Computed values

- GeO6Rb2Te (space group R3, No. 146): DFT-HSE06 computed direct band gap 4.76 eV
- AlCsSTe (space group P-1, No. 2): HSEsol computed direct band gap 3.68 eV, theoretical density 3.65 g/cm³, energy relative to competing phases 12 meV atom⁻¹
- BrF2IRa2 (space group P4/nmm, No. 129): DFT-HSE06 computed direct band gap 5.05 eV
- Ni3S6Sc2 (space group P-31m, No. 162): DFT-r2SCAN computed direct band gap 1.08 eV
- Ni3S4Tl2 (space group Fmmm, No. 69): DFT-HSE06 computed direct band gap 1.54 eV
- AlGaO3 (space group R3c, No. 161): DFT-r2SCAN computed direct band gap 4.90 eV [measured: AlGaO3 (alloy, R-3c): band gap 6.45 eV (film, XPS energy-loss onset)]
- silver(I) chloride (AgCl) (space group Pm-3m, No. 221): DFT-HSE06 computed direct band gap 3.68 eV [measured: AgCl (phase not stated): smallest direct gap 5.46 eV (4.2 K, exciton peak plus binding energy, optical absorption)]
- AgCs2NbS4 (space group I-4, No. 82): DFT-HSE06 computed direct band gap 2.35 eV
- 2H-silver gallate: DFT-HSE06 computed direct band gap 3.45 eV, theoretical density 7.23 g/cm³, energy relative to competing phases -36 meV atom⁻¹ [measured: AgGaO2 (β, cristobalite structure, Pna21): band gap 2.18 eV]
- Ca2GeO6Ti (space group R3, No. 146): DFT-HSE06 computed direct band gap 5.05 eV, theoretical density 4.17 g/cm³, energy relative to competing phases 88 meV atom⁻¹
- ordered Hf0.5Zr0.5O2 (space group I-4m2, No. 119): DFT-HSE06 computed direct band gap 5.94 eV
- potassium tellurate(IV) (K2TeO3) (space group P63, No. 173): DFT-HSE06 computed direct band gap 5.34 eV
- CsNb3O8 (space group Cmcm): DFT-HSE06 computed direct band gap 4.30 eV
- rhodium(III) oxide hydroxide (RhO(OH)) (space group R3m, No. 160): r²SCAN+D4 computed direct band gap 1.89 eV
- spinel dilithium tetrachlorozincate: DFT-HSE06 computed direct band gap 5.82 eV
- Cs2I6Po (space group Fm-3m, No. 225): DFT-HSE06 computed direct band gap 2.48 eV